{"formula": "Mg2Cd2HgTe5", "sg": "No. 44", "xc": "HISS", "calculated minimum vertical band gap [eV]": 2.134}
{"formula": "MgSn3O4", "sg": "No. 107", "xc": "HSE06+D3(BJ)", "calculated minimum vertical band gap [eV]": 2.630, "harmonic average of the effective mass of holes over crystal directions [m₀]": 1.464}
{"formula": "KClF2 (11-20)", "sg": "No. 166", "case": "13.0 Å film", "xc": "DFT-HSE06", "calculated minimum vertical band gap [eV]": 5.231}
{"formula": "CdZn3Se4", "sg": "No. 160", "xc": "evGW0@r2SCAN", "calculated minimum vertical band gap [eV]": 2.100, "observed": "CdZn3Se4 (alloy, F-43m): band gap 2.46 eV (film, 15 K, photoluminescence)"}